## HfMoP (space group P-62m, no. 189)
r2SCAN results
calculated band gap: 0.00 eV

## Ti3SnH2 (space group P4_2/mmc, no. 131), double counting: fixed, kelvin: 600
PBEsol+DMFT at 600 K with a fixed double counting, paramagnetic results
paramagnet's gap by DMFT: 0.0 eV
mass enhancement by DMFT: 1.4
electronic heat capacity coefficient γ by DMFT, per formula unit: 18.8 mJ/(mol K²)
paramagnet's largest lasting local moment along one axis by DMFT: 0.3 μB
largest instantaneous local moment along one axis by DMFT: 1.67 μB

## L12 PtCu3, under uniaxial strain of -1.2% in the [001] direction
PET-OMat-S (machine-learned potential) results
remark: without LO-TO splitting
top optical phonon: 228 cm⁻¹

## Ba5P2Br4 (space group C2/m, no. 12)
r2SCAN results
net moment: 0.00 μB per atom

## chalcopyrite silver indium disulfide (space group I-42d, no. 122)
r²SCAN with spin-orbit coupling results
Rashba coefficient of the valence edge in r2SCAN: 0.09 eV Å
valley splitting of the valence edge in r2SCAN: 0.000 meV

## Nb2CAs MAX phase (space group P6_3/mmc, no. 194)
SevenNet-l3i5 (machine-learned potential) results
energy of formation: -0.66 eV per atom

## TaSCl (space group R3m, no. 160)
rev-vdW-DF2 results
density: 6.73 g/cm³
energy above competing phases: 60 meV/atom

## Al3N2P (space group P3m1)
PET-OMAD-S (machine-learned potential) results
lowest optical phonon at the zone centre (negative if imaginary): 137.3 cm⁻¹

## silver chromium disulfide (space group R-3m, no. 166)
r2SCAN results
density: 4.75 g/cm³
energy above competing phases: -45 meV/atom
cohesive energy: 3.81 eV/atom

## SrTc2O6 (space group P-31m), double counting: following, kelvin: 600
PBEsol+DMFT at 600 K, paramagnetic results
paramagnet's gap by DMFT: 0.0 eV
mass enhancement by DMFT: 2.9
electronic heat capacity coefficient γ by DMFT, per formula unit: 55.4 mJ/(mol K²)
paramagnet's largest lasting local moment along one axis by DMFT: 1.4 μB
largest instantaneous local moment along one axis by DMFT: 2.12 μB

## Hf2Au (space group I4/mmm, no. 139), +0.8% biaxial strain parallel to (001)
PET-OMAD-S (machine-learned potential) results
volume: 19.9 Å³ per atom
lab value: unstrained Hf2Au (I4/mmm): volume 20.19 Å³/atom (diffraction)

## NaMgCl3 (space group R3c)
r²SCAN+rVV10 results
static permittivity: 6.7

## UTi4N5 (space group R-3m, no. 166)
r2SCAN results
density: 8.05 g/cm³
energy above competing phases: 22 meV/atom
cohesive energy: 6.65 eV/atom
states at Fermi level: 0.50 per eV per atom

## MgSn3Te4 (space group I4/mmm)
vdW-DF3-opt2 results
calculated band gap: 0.00 eV

## BaCd4As3 (space group R-3m, no. 166)
r2SCAN results
net moment: 0.00 μB per atom

## NaMgSb (space group P4/nmm, no. 129)
PBEsol results
lattice constant a: 4.608 Å
lattice constant c: 7.636 Å
density: 3.462 g/cm³
mean distance to the nearest neighbour: 2.981 Å
mean distance from Na to its 13 nearest neighbours: 3.596 Å
lab value: a = 4.653, c = 7.64 Å (diffraction)

## NaRh3B2 (space group P6/mmm, no. 191)
r2SCAN results
energy of formation: -0.41 eV per atom

## Pd3CdTlPb (space group P-6m2, no. 187)
PBEsol results
phonon-limited resistivity at 300 K along the best direction: 6.19 μΩ cm
ratio of the highest to the lowest resistivity by direction: 5.11
resistivity at 300 K of a square wire 8 nm wide: 11.5 μΩ cm

## magnesium tin nitride(11-20) surface (space group R3m, no. 160), film thickness 3.4 Å
PBE+D3(BJ) results
surface electron affinity: 4.16 eV

## hafnium monoboride (space group Pbam, no. 55)
PBE results
volume: 13.2 Å³ per atom

## AlB2-type vanadium diboride, +1.5% strain along [11-20], no Poisson relaxation
PET-OMAD-S (machine-learned potential) results
lowest optical phonon at the zone centre (negative if imaginary): 447.3 cm⁻¹

## NaMg4As3 (space group R-3m, no. 166)
r²SCAN+rVV10 results
net moment: 0.00 μB per atom

## NbRu2Al (space group P4/mmm, no. 123)
LDA results
density of states within about 0.2 eV of the Fermi level: 0.315 states/eV per atom
mean Fermi velocity: 4.465 10⁵ m/s

## K3(CO3)F (space group R-3c, no. 167)
r2SCAN results
energy of formation: -2.17 eV per atom

## Rb2NbCl4F2 (space group C2/m, no. 12)
r²SCAN+rVV10 results
largest atomic moment: 0.41 μB
magnetisation: 0.00 T
lead of parallel spins over the best other order: -4 meV per magnetic atom

## La2SnCl2 (space group P-3m1, no. 164)
PBE results
net moment: 0.00 μB per atom

## LuAlCl6 (space group C2, no. 5)
r²SCAN+rVV10 results
energy of formation: -2.22 eV per atom

## rubidium tetrafluoroaurate(III) (space group I4/mcm, no. 140)
HSE06 results
calculated band gap: 4.72 eV

## CrO (space group R-3m)
r²SCAN+U results
calculated band gap: 0.13 eV

## ZrVSi (space group P4/nmm, no. 129)
r2SCAN results
net moment: 0.00 μB per atom

## CaPb3Te4 (space group Pm-3m, no. 221)
PBEsol, quasi-harmonic to first order results
mean linear thermal expansion at 300 K by PBEsol: 16.6 10⁻⁶/K
mean linear thermal expansion from 300 to 1000 K by PBEsol: 16.8 10⁻⁶/K
mean Grüneisen parameter at 300 K by PBEsol: 1.77

## ZB gallium monoarsenide
r²SCAN+rVV10 results
density: 5.34 g/cm³
energy above competing phases: -441 meV/atom
cohesive energy: 3.49 eV/atom
lab value: density 5.32 g/cm³ (semi-insulating), cohesive energy 3.26 eV per atom